In experiments on Cs2TeI6 (Fm-3m), the optical gap is 1.52 eV (optical).
Q: What does r²SCAN+rVV10 give for vacancy-ordered double perovskite cesium tellurium iodide?
A: The calculated least direct gap is 1.80 eV and the calculated band gap with spin-orbit coupling is 1.23 eV.

Q: What does HISS give for Co3Si (space group Pm-3m, no. 221) (biaxially strained by +1.5% in the (111) plane)?
A: The lowest optical phonon at the zone centre (negative if imaginary) is 175.8 cm⁻¹.

Q: What does r²SCAN + spin-orbit coupling give for YCo4Zn8 (space group I4/mmm)?
A: The orbital moments (spins along c, Co) is 0.067 μB and the orbital moments (spins along a, Co) is 0.069 μB.

Q: What does r2SCAN give for the AuGa/AlGaN2(0001) interface?
A: The interface energy is 1.31 J/m².

Task: estimate the r2SCAN result for Gd3OsO7 (space group Amm2).
Answer: rms displacement at 298 K (Gd, a) 0.067 Å, rms displacement at 298 K (Gd, b) 0.072 Å, rms displacement at 298 K (Gd, c) 0.104 Å, rms displacement at 298 K (Os, a) 0.047 Å, rms displacement at 298 K (Os, b) 0.052 Å and rms displacement at 298 K (Os, c) 0.072 Å

Task: estimate the r²SCAN+rVV10 shifted to the HSE06 gap result for C3H8O6P2Zn (space group P21/c, no. 14).
Answer: onset of direct absorption at 1 per μm 7.18 eV, calculated onset above band gap 0.11 eV, onset of direct absorption at 10 per μm 8.08 eV, direct absorption at 589 nm 0.00 per μm and efficiency of an ideal solar cell 0.5 μm thick by direct absorption 0.0 %

Q: What does HSE06 give for NbRbFr2Te4 (space group I-42m, no. 121)?
A: The energy of formation is -0.89 eV per atom.

Task: estimate the r²SCANh result for PbGa2Br6 (space group R3, no. 146) (biaxially strained by -4.5% in the (0001) plane).
Answer: calculated band gap 3.75 eV

Q: What does PBEsol give for Cu2Y2Sn2As3P (space group Cm, no. 8)?
A: The lowest optical phonon at the zone centre (negative if imaginary) is 62.25 cm⁻¹.

Task: estimate the HSE06+D3 result for LuHTeSe (space group Pm, no. 6).
Answer: lowest optical phonon at the zone centre (negative if imaginary) 36.59 cm⁻¹

Task: estimate the an optimally tuned hybrid (PBE-based) result for Zr5K4O12 (space group P-3m1, no. 164).
Answer: tuned share of exact exchange at short range 26.1 % and spread of the Wannier function that it's tuned on 1.22 Å²

Task: estimate the r2SCAN result for Pt4Fe (space group I4/m, no. 87).
Answer: strain at the best match to diamond(001) that keeps its symmetry 18.2 %, smallest cell that fits diamond(001) within 2% 152 Å², strain at the best simple match to diamond(001) that keeps its symmetry 18.2 % and strain at the best simple match to diamond(001) 15.7 %

Q: What does HSE06+D3(BJ) give for C10H6As4Se4 (space group Fmmm, no. 69)?
A: The mean electron mass is 0.39 electron masses.

Q: What does r2SCAN give for BaAgAl6 (space group P4/mmm)?
A: The field gradient Vzz (Ba) is 3.81 ×10²¹ V/m², the field gradient's asymmetry (Ba) is 0.00, the quadrupole coupling size (Ba) is 21.7 MHz, the highest NQR line (Ba) is 10.9 MHz, the field gradient Vzz (Ag) is 2.83 ×10²¹ V/m² and the field gradient's asymmetry (Ag) is 0.00.

Q: What does r²SCAN+U give for Co4BaSb2O12 (space group I4/m, no. 87)?
A: The quadrupole coupling size (Co) is 21.8 MHz, the highest NQR line (Co) is 4.25 MHz, the field gradient Vzz (Sb) is -5.30 ×10²¹ V/m², the field gradient's asymmetry (Sb) is 0.96, the quadrupole coupling size (Sb) is 69.6 MHz and the highest NQR line (Sb) is 18.5 MHz.

Task: estimate the r2SCAN result for the (110) surface of MgGe2O5 (space group Cmcm).
Answer: surface ionization energy 7.12 eV

Task: estimate the r²SCAN+rVV10 with HSE06 band edges result for R-3c FeBO3(0001) on P-3m1 HfS2(0001).
Answer: valence offset (film less substrate) -2.09 eV and conduction offset (film less substrate) -0.21 eV

Task: estimate the r²SCAN+rVV10 result for ScBiSe3 (space group P21/m, no. 11).
Answer: rms displacement at 298 K (Se, a) 0.104 Å, rms displacement at 298 K (Se, b) 0.100 Å and rms displacement at 298 K (Se, c) 0.125 Å

Task: estimate the r2SCAN result for RuTiSi (space group Ima2, no. 46).
Answer: density 6.95 g/cm³, energy above competing phases -15 meV/atom, cohesive energy 6.13 eV/atom and states at Fermi level 0.31 per eV per atom

Q: What does r2SCAN give for the (10-11) facet of EuPr (space group P-6m2, no. 187)?
A: The surface energy is 0.67 J/m².

Q: What does HSE06 give for Zn2MgS3 (space group P3m1, no. 156) (at 0.5 GPa)?
A: The calculated smallest direct gap is 3.595 eV.

Q: What does r²SCAN+rVV10 give for a Mo substitutional on Fe in δ-Al3FeSi2 (space group Pbcn, no. 60) (site fraction 1/4)?
A: The substitution energy is 0.90 eV.

Q: What does r2SCAN give for Li2BH6N (space group R-3, no. 148)?
A: The field gradient Vzz (B) is 0.117 ×10²¹ V/m², the field gradient's asymmetry (B) is 0.13, the quadrupole coupling size (B) is 0.115 MHz, the highest NQR line (B) is 0.058 MHz, the field gradient Vzz (N) is -7.26 ×10²¹ V/m² and the field gradient's asymmetry (N) is 0.85.

Task: estimate the r²SCAN+rVV10 result for ZnCs2Te2 (space group Ibam, no. 72).
Answer: calculated least direct gap 2.64 eV and calculated band gap with spin-orbit coupling 2.42 eV